| Formula | Space group | Method | Remark | Result | measured |
|---|---|---|---|---|---|
| Al2Co3O12Si3 garnet | - | r2SCAN+U | - | largest atomic magnetic moment 2.68 Bohr magnetons; μ_0M 0.00 T; energy of the lowest non-ferromagnetic order relative to the ferromagnetic state -1 meV per magnetic atom | - |
| CrNaRbSe2 | P21/m | r2SCAN+rVV10 | - | largest atomic magnetic moment 3.50 Bohr magnetons; μ_0M 0.00 T; energy of the lowest non-ferromagnetic order relative to the ferromagnetic state -10 meV per magnetic atom | - |
| As3Mn9Te4 | I-4m2 | r²SCAN | the magnetic order is undecided | largest atomic magnetic moment 4.28 Bohr magnetons; μ_0M 0.15 T; Fermi-level spin polarization magnitude 3 %; energy of the lowest non-ferromagnetic order relative to the ferromagnetic state -347 meV per magnetic atom | - |
| Ba17Cr12MgS36 | P1 | r²SCAN | - | largest atomic magnetic moment 2.80 Bohr magnetons; μ_0M 0.00 T; energy of the lowest non-ferromagnetic order relative to the ferromagnetic state -28 meV per magnetic atom | - |
| FePd7 | I4/mmm | r2SCAN+rVV10 | - | largest atomic magnetic moment 3.58 Bohr magnetons; μ_0M 0.58 T; Fermi-level spin polarization magnitude 58 %; energy of the lowest non-ferromagnetic order relative to the ferromagnetic state 46 meV per magnetic atom | - |
| NiSe4 | P21 | r2SCAN+rVV10 | - | largest atomic magnetic moment 1.18 Bohr magnetons; μ_0M 0.00 T; Fermi-level spin polarization magnitude 0.00 % | - |
| F2Mg5O10V6 | P4/mmm | r2SCAN+U | - | largest atomic magnetic moment 2.17 Bohr magnetons; μ_0M 0.00 T; energy of the lowest non-ferromagnetic order relative to the ferromagnetic state -301 meV per magnetic atom | - |
| O9Re2V | Cmc21 | r2SCAN+rVV10 | - | largest atomic magnetic moment 0.62 Bohr magnetons; μ_0M 0.00 T; energy of the lowest non-ferromagnetic order relative to the ferromagnetic state -12 meV per magnetic atom | - |
| CCo3Sc | Pm-3m | r²SCAN | - | largest atomic magnetic moment 1.24 Bohr magnetons; μ_0M 0.66 T; Fermi-level spin polarization magnitude 28 %; energy of the lowest non-ferromagnetic order relative to the ferromagnetic state 20 meV per magnetic atom | - |
| C8Ti15 | Cm | r²SCAN | the magnetic order is undecided | largest atomic magnetic moment 0.24 Bohr magnetons; μ_0M 0.00 T; Fermi-level spin polarization magnitude 0.00 %; energy of the lowest non-ferromagnetic order relative to the ferromagnetic state -3 meV per magnetic atom | - |
| Cu3MgNi4O48V16 | C2 | HSE | the magnetic order is undecided | largest atomic magnetic moment 1.71 Bohr magnetons; μ_0M 0.13 T; energy of the lowest non-ferromagnetic order relative to the ferromagnetic state 0.0 meV per magnetic atom | - |
| Fe3NiSi | P213 | r²SCAN | - | largest atomic magnetic moment 2.88 Bohr magnetons; μ_0M 1.75 T; Fermi-level spin polarization magnitude 63 %; energy of the lowest non-ferromagnetic order relative to the ferromagnetic state 147 meV per magnetic atom | - |
| Ga2RhV | P21 | r²SCAN | - | largest atomic magnetic moment 1.94 Bohr magnetons; μ_0M 0.00 T; Fermi-level spin polarization magnitude 0.00 %; energy of the lowest non-ferromagnetic order relative to the ferromagnetic state -190 meV per magnetic atom | - |
| CoGa4Gd2Ge2 | I4/mmm | r²SCAN | - | largest atomic magnetic moment 7.09 Bohr magnetons; μ_0M 0.00 T; Fermi-level spin polarization magnitude 0.00 %; energy of the lowest non-ferromagnetic order relative to the ferromagnetic state -15 meV per magnetic atom | - |
| CoIrPt2Te6 | P-1 | r2SCAN+rVV10 | the magnetic order is undecided | largest atomic magnetic moment 1.34 Bohr magnetons; μ_0M 0.07 T; Fermi-level spin polarization magnitude 21 %; energy of the lowest non-ferromagnetic order relative to the ferromagnetic state 2 meV per magnetic atom | - |
| Ti2Ni3Bi3 | P3112 | r2SCAN+rVV10 | the magnetic order is undecided | largest atomic magnetic moment 0.29 Bohr magnetons; μ_0M 0.01 T; Fermi-level spin polarization magnitude 22 %; energy of the lowest non-ferromagnetic order relative to the ferromagnetic state 1 meV per magnetic atom | - |
| YNbO3 | I4/mmm | r²SCAN | - | largest atomic magnetic moment 0.45 Bohr magnetons; μ_0M 0.00 T; Fermi-level spin polarization magnitude 100 %; energy of the lowest non-ferromagnetic order relative to the ferromagnetic state -23 meV per magnetic atom | - |
| CuAl2-type BFe2 | - | r²SCAN | - | largest atomic magnetic moment 2.45 Bohr magnetons; μ_0M 1.97 T; Fermi-level spin polarization magnitude 58 %; energy of the lowest non-ferromagnetic order relative to the ferromagnetic state 164 meV per magnetic atom | ordered moment 1.9 μB (tetragonal CuAl2-type, for Fe), saturation magnetisation 1.51 T (293 K) |
| CuO3Ti | P-1 | r²SCAN | - | largest atomic magnetic moment 0.66 Bohr magnetons; μ_0M 0.00 T; energy of the lowest non-ferromagnetic order relative to the ferromagnetic state -10 meV per magnetic atom | - |
| CuO2Pd | I41/amd | r2SCAN+U | - | largest atomic magnetic moment 0.60 Bohr magnetons; μ_0M 0.00 T; energy of the lowest non-ferromagnetic order relative to the ferromagnetic state -14 meV per magnetic atom | - |
| NiMo2Cl8 | C2/m | r2SCAN+U+rVV10 | - | largest atomic magnetic moment 1.95 Bohr magnetons; μ_0M 0.00 T; energy of the lowest non-ferromagnetic order relative to the ferromagnetic state -18 meV per magnetic atom | - |
| Nd2Sb | I4/mmm | r2SCAN+rVV10 | 4f moments left out | largest atomic magnetic moment 0.22 Bohr magnetons; μ_0M 0.09 T; Fermi-level spin polarization magnitude 33 %; energy of the lowest non-ferromagnetic order relative to the ferromagnetic state 6 meV per magnetic atom | - |
| Fe7Nb2Ta3 | P-3m1 | r²SCAN | - | largest atomic magnetic moment 2.43 Bohr magnetons; μ_0M 0.00 T; Fermi-level spin polarization magnitude 0.00 %; energy of the lowest non-ferromagnetic order relative to the ferromagnetic state -27 meV per magnetic atom | - |
| Fe3Sb2Ti2 | R3m | r²SCAN | - | largest atomic magnetic moment 1.53 Bohr magnetons; μ_0M 0.00 T; Fermi-level spin polarization magnitude 0.00 %; energy of the lowest non-ferromagnetic order relative to the ferromagnetic state -37 meV per magnetic atom | - |
| ZrNbBe2 | Amm2 | r²SCAN | - | largest atomic magnetic moment 0.33 Bohr magnetons; μ_0M 0.00 T; Fermi-level spin polarization magnitude 0.00 %; energy of the lowest non-ferromagnetic order relative to the ferromagnetic state -6 meV per magnetic atom | - |
| TlPr2MnTe5 | P-1 | r²SCAN | 4f moments left out | largest atomic magnetic moment 4.33 Bohr magnetons; μ_0M 0.00 T; Fermi-level spin polarization magnitude 0.00 %; energy of the lowest non-ferromagnetic order relative to the ferromagnetic state -59 meV per magnetic atom | - |
| Fe2Ni5Al | P4/mmm | r²SCAN | - | largest atomic magnetic moment 3.04 Bohr magnetons; μ_0M 1.08 T; Fermi-level spin polarization magnitude 52 %; energy of the lowest non-ferromagnetic order relative to the ferromagnetic state 18 meV per magnetic atom | - |
| Co3Ga | Fm-3m | r²SCAN | - | largest atomic magnetic moment 2.12 Bohr magnetons; μ_0M 1.28 T; Fermi-level spin polarization magnitude 61 %; energy of the lowest non-ferromagnetic order relative to the ferromagnetic state 74 meV per magnetic atom | - |
| BaFe2O3 | I41/amd | r²SCAN | - | largest atomic magnetic moment 3.27 Bohr magnetons; μ_0M 0.00 T; energy of the lowest non-ferromagnetic order relative to the ferromagnetic state -104 meV per magnetic atom | - |
| CNZr4 | Imma | GGA-PBEsol | the magnetic order is undecided | largest atomic magnetic moment 0.02 Bohr magnetons; μ_0M 0.03 T; Fermi-level spin polarization magnitude 12 % | - |
| MnO4Ti | Cmmm | r2SCANh | - | largest atomic magnetic moment 2.56 Bohr magnetons; μ_0M 0.00 T; energy of the lowest non-ferromagnetic order relative to the ferromagnetic state -7 meV per magnetic atom | - |
| Ag2BiCa5 | I4/mcm | r²SCAN | - | largest atomic magnetic moment 0.03 Bohr magnetons; μ_0M 0.02 T; Fermi-level spin polarization magnitude 23 % | - |